{"formula": "BaHgO2", "sg": "R-3m", "case": "biaxial ε_∥ = -1%, (0001) plane", "measured": "unstrained BaHgO2 (P6322): volume 20.59 Å³/atom (diffraction)", "xc": "DFT (LDA)", "volume [Å³/atom]": 21.6}
{"formula": "half-Heusler HfRuSb", "xc": "r2SCAN+rVV10", "volume [Å³/atom]": 20.5}
{"formula": "zinc-blende ZnSe", "sg": "F-43m", "measured": "volume 22.76 Å³/atom (diffraction)", "xc": "DFT-HSE06", "volume [Å³/atom]": 23.2}
{"formula": "TaMo3", "sg": "P4/mmm", "xc": "PET-MAD-S 1.6 (machine-learned potential)", "volume [Å³/atom]": 16.2}
{"formula": "ThCr2Si2-type BaRh2As2", "xc": "DFT-PBEsol", "volume [Å³/atom]": 20.8}
{"formula": "Na3AuO", "sg": "Pm-3m", "xc": "DFT-HSE06", "volume [Å³/atom]": 19.2}
{"formula": "TlAlS2", "sg": "C2/c", "xc": "r2SCAN+rVV10", "volume [Å³/atom]": 24.5}
{"formula": "LuHfO2N", "sg": "P3m1", "xc": "DFT-HSE06", "volume [Å³/atom]": 12.3}